First-principles data

At the r²SCAN level, GaPt₂USi (No. 129) shows a net moment of 0.00 μB per atom.

At the r²SCAN level, CdBa (No. 221) shows a volume of 38.1 Å³ per atom.

According to MACE-MPA-0 (machine-learned potential), PbTiSe3 (P4mm) has an energy of formation of -0.75 eV per atom.

According to r2SCAN+rVV10, PdKTe (No. 129) has a volume of 27.6 Å³ per atom.

At the r²SCAN level, simple cubic arsenic shows a density of 6.28 g/cm³, a cohesive energy of 2.71 eV/atom and a states at Fermi level of 0.394 per eV per atom. Experiment gives As (R-3m) a cohesive energy of 302.5 kJ/mol. Experiment gives As (phase not stated) a density of 5.72 g/cm³ (293 K, one allotrope, not named).

At the r2SCAN+rVV10 level, OsTi₂ (No. 139) shows an energy of the cheapest swap of two unlike atoms of 0.80 eV.

At the r2SCAN+rVV10 level, PtNaRbC₂ (No. 164) shows a density of 4.81 g/cm³, an energy above competing phases of 98 meV/atom and a cohesive energy of 4.74 eV/atom.

According to r2SCAN+rVV10, ordered GaI₀.₅Cl₃.₅ (No. 5) (element: I) has a field gradient Vzz at I of 205.80 10²¹ V/m², an asymmetry η of the gradient at I of 0.01, a quadrupole coupling of ¹²⁷I of 3423.6 MHz and a frequency of ¹²⁷I's highest NQR line of 1027.1 MHz.

According to GGA-PBE, hexagonal chromium disilicide has a bulk modulus of 196 GPa. Experiment gives it a bulk modulus of 172 GPa (single crystal).

At the SevenNet-0 (machine-learned potential) level, In₂Au (No. 225) (-0.5% uniaxial strain along [001]) shows an energy relative to the unstrained cell of 0.052 meV/atom and a uniaxial stress, positive in tension of -0.132 GPa.

According to LDA, SrPd2P2 (Fmmm) has a volume of 16.8 Å³ per atom. As measured, SrPd2P2 (I4/mmm) has a volume of 17.48 Å³/atom (diffraction).

According to GGA-PBEsol, antifluorite Mg2Sn (Fm-3m) (-1.5% biaxial strain in the (001) plane) has a lowest optical phonon at the zone centre (negative if imaginary) of 196.3 cm⁻¹.

At the r2SCAN+rVV10 level, SnSrSe₂ (No. 6) shows an energy of formation of -1.42 eV per atom.

At the r²SCAN level, 2H-BaMnO3 (P63/mmc) shows a spin polarisation of a current along its best direction of 0.0 %, a largest altermagnetic splitting of 0.00 eV, a mean altermagnetic splitting of 0.000 eV and a lead of the best altermagnetic order over the best other of -1.6 meV per magnetic atom.

At the r²SCAN level, Ir (iridium) (+1.5% biaxial strain in the (001) plane) shows a density of states within about 0.2 eV of the Fermi level of 0.906 states/eV per atom, a mean Fermi velocity of 7.933 10⁵ m/s, a Drude plasma energy (mean over directions) of 10.59 eV, a Drude plasma energy (in the basal plane) of 10.66 eV, a Drude plasma energy (along c) of 10.46 eV and a resistivity times mean free path, ρλ (mean over directions) of 3.785 10⁻¹⁶ Ω m². Experimentally, Ir (Fm-3m) has a product of resistivity and mean free path of 3.8 10⁻¹⁶ Ω m² (film, 295 K, by Fuchs' model, Fuchs-Sondheimer fit of resistivity against thickness).

At the r²SCAN level, alpha-sodium hydroxide (No. 63) shows a density of 2.11 g/cm³, an energy above competing phases of 9 meV/atom and a cohesive energy of 3.52 eV/atom. When it is measured, the density is 2.03 g/cm³ and the cohesive energy is 999.75 kJ/mol (enthalpy of atomisation at 298 K).

According to PBE+D3(BJ), a neutral I vacancy (site 3 of 4) in MgHgI4 (P21/m) (24-atom cell, from the pure elements) has a defect formation energy of 2.38 eV.

According to r2SCAN+rVV10, ordered ZrBr₁.₅Cl₀.₅ (No. 6) has an energy above competing phases of 24 meV/atom.

At the HSE (33% exact exchange) defect energies in mass action level, GaP, doped with 10^15.6 cm⁻³ Be, grown at 750 °C with anion share 0 shows a log10 of the holes per cm³ of 15.60.

At the PBE+D3(BJ) level, a 2D form of 2H-tin disulfide (No. 164) (4 layers) shows a cleavage energy of 0.33 J/m².

According to r²SCAN, V2CN (R-3m) (no spin) has a bulk modulus of 323 GPa.

According to HSE06+D3, Mg₂ThC₂ (No. 164) has an energy of formation of -0.11 eV per atom.

At the HSE level, NbLaBa₂O₆ (No. 87) shows a net moment of 0.00 μB per atom.

At the r2SCAN+U level, zircon-type dysprosium chromate (remark: 4f moments left out) shows a largest atomic moment of 0.80 μB, a magnetisation of 0.15 T and a lead of parallel spins over the best other order of 5 meV per magnetic atom. In the lab, DyCrO4 (scheelite, I41/a) shows an ordered moment of 9.67 μB (for Dy, 1.2 K, neutron powder diffraction).